Computed values

When BiMnSe3 (space group P21/m) is calculated with r2SCAN+rVV10, the 6s-projected local density of states at the Fermi level per eV per bismuth atom is 0.030, the 6p-projected local density of states at the Fermi level per eV per bismuth atom is 0.074, the 3d-projected local density of states at the Fermi level per eV per manganese atom is 0.36 and the 4p-projected local density of states at the Fermi level per eV per selenium atom is 0.38. We ran HSE on a Sb_Te center in ScSiTe₃ (space group P3̄1m, no. 162) and found that its charge-state transition level (+/0) referenced to the VBM is 0.17 eV, its charge-state transition level (+/0) under the CBM is 1.07 eV, its charge-state transition level (0/−) referenced to the VBM is 0.61 eV and its charge-state transition level (0/−) under the CBM is 0.63 eV. When Ba₃SrMg₄ intermetallic (space group P4/mmm, no. 123) is calculated with r²SCAN (remark: metallic, and in good metals electrons carry most of the heat), the B/G is 1.53, the P-wave velocity VP is 3.27 km s⁻¹, the transverse speed of sound is 1.93 km s⁻¹, the mean acoustic wave velocity is 2.14 km s⁻¹, the Debye temperature is 185 K and the κ_min is 0.34 W/(m·K). When Mn3Fe3Pt2Ni2 (space group P4mm) (at 6 GPa) is calculated with HSE, the electronic density of states near the Fermi level (within about 0.2 eV) is 0.286 states/eV per atom, the spin polarization near the Fermi level is -24.65 % and the largest local spin magnetic moment μ_spin is 4.037 μB. We ran r2SCAN+rVV10 on CaTiBi₃ intermetallic (space group Pbcm, no. 57) and found that its 3d-projected local density of states at the Fermi level per eV per calcium atom is 0.27, its 3d-projected local density of states at the Fermi level per eV per titanium atom is 0.81, its 6s-projected local density of states at the Fermi level per eV per bismuth atom is 0.024 and its 6p-projected local density of states at the Fermi level per eV per bismuth atom is 0.36. We ran DFT-LDA on MnPt₆Ni intermetallic (space group P4/mmm, no. 123) and found that its electronic density of states near the Fermi level (within about 0.2 eV) is 1.321 states/eV per atom, its spin polarization near the Fermi level is 11.53 %, its largest local spin magnetic moment μ_spin is 3.491 μB, its MAE (positive for easy axis) is -0.294 meV/atom, its Ku is -3.391 MJ/m³ and its orbital magnetic moment of the most magnetic element is 0.065 μB. We ran DFT-LDA on the silver bismuth telluride AgBiTe₂ (space group R3̄m, no. 166) (started as R-3m) and found that its electronic density of states near the Fermi level (within about 0.4 eV) is 0.257 states/eV per atom. When NaCuC2 (space group P4/mmm) is calculated with GGA-PBEsol (remark: without LO-TO splitting), the highest Γ-point phonon frequency is 1967 1/cm. We ran r2SCAN+U and HSE06 on MgFeP₄O₁₂ (space group C2/c, no. 15) and found that its ν of the strongest IR band is 1004 1/cm, its infrared intensity IIR of the strongest IR-active phonon is 2464 km/mol, its total integrated IR intensity is 12827 km/mol and its maximum polar-mode LO frequency ωLO is 1374 1/cm. When the (11-20) surface of HfZrN2 (space group P63/mmc) (7.9 Å film) is calculated with r²SCAN, the E_surf is 2.72 J/m². When ZrRu on top of BAs(001) is calculated with r²SCAN, the interface energy E_int is 0.92 J/m². We ran r2SCAN with spin–orbit coupling on free carriers (electrons) in SrLaTa₂O₃N₃ (space group P1, no. 1) and found that its thermopower S with 1e+18 carriers/cm³ at 900 K is -649 μV/K, its thermopower S with 1e+19 carriers/cm³ at 900 K is -453 μV/K, its thermopower S with 1e+20 carriers/cm³ at 900 K is -261 μV/K and its thermopower S with 1e+21 carriers/cm³ at 900 K is -103 μV/K. When AgTaWO6 (space group R3) is calculated with r²SCAN, the electron density-of-states effective mass is 3.9 mₑ, the CB effective density of states at 300 K is 1.9e+20 per cm³, the CB1–CB2 separation is 0.00 eV, the effective mass of holes is 2.5 mₑ, the m*_DOS,h is 9.7 mₑ and the Nv at 300 K is 7.6e+20 per cm³. When Ba₂Mg₃GaSn₄ intermetallic (space group P4̄m2, no. 115) is calculated with r²SCAN, the heat of formation is -0.51 eV per atom. When a Nb_Si center in CdSiAsP (space group Cc, no. 9) is calculated with r2SCAN with HSE06 band edges, the ZPL (e⁻ capture at q = +1) is 1.23 eV, the relaxation energy for electron capture in charge state +1 is 0.09 eV, the Eem (radiative e⁻ capture, initial charge +1) is 1.14 eV and the emission bandwidth at 300 K for electron capture by a center of charge +1 is 0.16 eV. We ran r2SCAN+rVV10 on La4Y3S8 (space group C2/m) and found that its absorption cross section per unit volume of a small sphere in water from 400 to 700 nm is 19 μm²/μm³ and its absorption cross section per unit volume of a small sphere in water from 700 to 1350 nm is 32 μm²/μm³. We ran r²SCAN on Sr₃AgSn₃ intermetallic (space group C2/m, no. 12) and found that its mean atoms-in-molecules (AIM) charge on Sr is 1.36 e, its mean atoms-in-molecules (AIM) charge on Ag is -0.65 e and its mean atoms-in-molecules (AIM) charge on Sn is -1.14 e. We ran r²SCAN on ScZr₃C₂S₂ (space group P3m1, no. 156) and found that its S 3p orbital occupancy per atom is 4.7 and its occupied S 3p band center relative to the Fermi level is -4.78 eV. When Nb₁₂RhPt₃ intermetallic (space group Pmmm, no. 47) is calculated with r²SCAN, the Nb 4d orbital occupancy per atom is 4.2, the occupied Nb 4d band center relative to the Fermi level is -2.38 eV, the Rh 4d orbital occupancy per atom is 8.1, the occupied Rh 4d band center relative to the Fermi level is -3.32 eV, the Pt 5d orbital occupancy per atom is 8.7 and the occupied Pt 5d band center relative to the Fermi level is -4.47 eV. We ran r2SCAN+rVV10 on C₂H₈NBr (space group P2₁/m, no. 11) and found that its atomic volume is 9.3 Å³ per atom. When C₁₆H₁₆N₂O₂S₂ (space group C2/c, no. 15) is calculated with HSE, the theoretical minimum direct energy gap is 4.83 eV and the theoretical Eg^SOC is 4.81 eV. We ran r2SCAN with HSE06 band edges on a V_O center in K₂Cd(SeO₃)₂ (space group R3̄m, no. 166) (in the growth that favours it most) and found that its formation energy at the VBM for charge state +1 is -0.80 eV and its formation energy at the VBM for charge state 0 is 1.44 eV. We ran GGA-PBEsol on a Ga_Ti center in geikielite (MgTiO₃) (space group R3̄, no. 148) (1 in 8) and found that its total magnetization of the cell is 1 μB and its largest local spin magnetic moment μ_spin is 0.123 μB. When YGeF₇ (space group P2₁/c, no. 14) is calculated with r²SCAN, the maximum polar-mode LO frequency ωLO is 696 1/cm. When the lanthanum indium germanide LaIn₂Ge (space group P4mm, no. 99) is calculated with r²SCAN, the density of states at the Fermi energy is 0.31 per eV per atom. When beta-cristobalite SiO₂ (space group I4̄2d, no. 122) (+2% uniaxial strain along [110]) is calculated with sX-LDA, the theoretical direct gap Eg,dir is 7.307 eV. In the lab, unstrained SiO2 (P42/mnm) shows an optical gap of 8.75 eV (single crystal, 290 K, optical absorption threshold). When HfVIrAl intermetallic (space group F4̄3m, no. 216) is calculated with r²SCAN, the depth of the other spin channel's band edge below the valence band maximum is 0.58 eV and the spin splitting between the conduction band edges is 0.33 eV. When Cu₈Al intermetallic (space group I4/mmm, no. 139) is calculated with r²SCAN, the heat of formation is -0.09 eV per atom. When the yttrium titanium oxide Y₂Ti₃O₉ (space group Pna2₁, no. 33) (no spin) is calculated with r²SCAN, the D_calc is 4.70 g cm⁻³ and the cohesive energy of the solid is 6.95 eV per atom. When the strontium iron molybdenum oxide Sr₄Fe₃MoO₁₂ (space group P4/mmm, no. 123) is calculated with r2SCAN+U, the hydrostatic pressure coefficient of the energy gap is -7.6 meV/GPa, the theoretical bandgap volume deformation potential αV is 1.25 eV, the logarithmic volume derivative of the magnetic moment is 0.10 and the bulk modulus (K) is 164 GPa. When the lithium calcium lutetium fluoride Li₂CaLuF₈ (space group I4̄, no. 82) is calculated with r²SCAN, the Lu 5d orbital occupancy per atom is 1.0, the occupied Lu 5d band center relative to the Fermi level is -2.31 eV, the Lu 4f orbital occupancy per atom is 13.9, the occupied Lu 4f band center relative to the Fermi level is -0.87 eV, the F 2p orbital occupancy per atom is 5.6 and the occupied F 2p band center relative to the Fermi level is -1.39 eV. We ran r²SCAN on La2CoNi (space group P21/m) and found that its heat of formation is -0.07 eV per atom.